First-principles data

## ZrScLiS₄ in Imma, #74
DFT-HSE06 results
calculated smallest valence-to-conduction band separation at the same k-point: 1.95 eV
calculated Eg^SOC: 1.91 eV

## In₃CuCa in Pnma, #62
DFT-r2SCAN results
EFG Vzz (Ca): 0.91 ×10²¹ V/m²
electric field gradient asymmetry η at the calcium nucleus: 0.85
magnitude of e²qQ/h at the Ca site: 0.898 MHz
highest NQR transition frequency for Ca: 0.177 MHz
EFG Vzz (Cu): -0.76 ×10²¹ V/m²
electric field gradient asymmetry η at the copper nucleus: 0.29

## Ga₃Au₄La₂Ge in P4̄m2, #115
DFT-r2SCAN results
atomic volume: 20.9 Å3/atom

## BiScO4 in Cmmm, (010) surface, against: water
band alignment (HSE06, as a correction to r2SCAN+rVV10) results
HSE06 driving force for photocatalytic H₂ evolution at pH 7: -2.79 eV
VBM offset below the O₂/H₂O redox level at pH 7 (HSE06): 3.35 eV
limiting margin by which the HSE06 band edges straddle the water redox potentials at pH 7: -2.79 eV

## Cu3SbSe3 in Pnma, Te on Sb's site
r2SCAN with HSE06 band edges results
remark: further charges may be stable
(+/-) thermodynamic transition level above the valence band edge: 0.48 eV
(+/-) thermodynamic transition level below the conduction band edge: 0.84 eV

## Ti₇P₄ in C2/m, #12
DFT-r2SCAN results
elastic shear modulus: 88 GPa
Young's modulus: 223 GPa

## MnCo₂La₆ in P3̄1m, #162
DFT-HSE06 results
enthalpy of formation: 0.47 eV/atom

## C₁₀H₆O₆ in C2/c, #15
SevenNet-l3i5+D3(BJ) (machine-learned potential) results
atomic volume: 9.9 Å3/atom
experiment: volume 10.47 Å³/atom (296 K, diffraction)

## titanium(IV) sulfate in R3, #146
DFT-r2SCAN results
atomic volume: 13.6 Å3/atom

## Pbcm CaNb2O4(010) on Pnna SnWO4(010)
r2SCAN+rVV10 with HSE06 band edges results
hole barrier from the film into the substrate: 1.70 eV
electron barrier from the substrate into the film: 2.01 eV

## AgSbO₃/LaAlₓSc₁₋ₓO₃ (x = 0.75) heterojunction, coherently strained to (001)-oriented LaAl₀.₇₅Sc₀.₂₅O₃
a dielectric-dependent hybrid with spin–orbit coupling results
hole barrier from the first layer into the second layer: 0.696 eV
calculated Eg(first layer): 1.108 eV
calculated Eg(second layer): 5.934 eV

## Fe₃CrNb₂ in R3̄m, #166
DFT-r2SCAN results
elastic shear modulus: 86.5 GPa
Young's modulus: 221 GPa
Poisson's ratio: 0.28
ρ: 8.26 g/cm3
bulk modulus B: 167 GPa
universal elastic anisotropy index: 0.14

## NbMnCl₆ in C2/c, #15
r2SCAN+U+rVV10 results
site-resolved magnetic moment (Mn): 4.44 Bohr magnetons
site-resolved magnetic moment (Nb): -0.61 Bohr magnetons

## Ca₃Te₂S in P3̄m1, #164
HSE06 with spin–orbit coupling results
electrical conductivity per relaxation time σ/τ of the undoped material at 900 K: 5.4e-05 ×10¹⁸ per Ω m s

## Sc2ZnIn in P4/mmm
DFT-r2SCAN results
occupation n_5p per In atom: 2.6
occupied In 5p band center relative to the Fermi level: -2.56 eV

## Y8PdGa2 in C2/m
DFT-r2SCAN results
total magnetic moment per atom: 0.00 Bohr magnetons per atom